Computed values

orthorhombic CuGeO₃, kelvin: 600; PBEsol+DMFT on the frontier bands at 600 K, paramagnetic; E_g from paramagnetic frontier-band DMFT: 3.3 eV; long-lived local moment along one axis from paramagnetic DMFT on the frontier bands: 1 Bohr magnetons; z component of the instantaneous local moment in frontier-band DMFT: 1 Bohr magnetons; vs measured: CuGeO3 (orthorhombic chain germanate, Pmma): band gap = 3.5 eV (optical absorption)
rhombohedral SrCoGe₂O₆ (R3), kelvin: 600; PBEsol+DMFT on the frontier bands at 600 K, paramagnetic; E_g from paramagnetic frontier-band DMFT: 3.0 eV; long-lived local moment along one axis from paramagnetic DMFT on the frontier bands: 3 Bohr magnetons; z component of the instantaneous local moment in frontier-band DMFT: 3 Bohr magnetons